monoclinic LiEu2IrO6 in P21/c
functional: DFT-r2SCAN
cell volume per atom: 11.8 Å³ per atom
lab value: volume 11.73 Å³/atom (diffraction)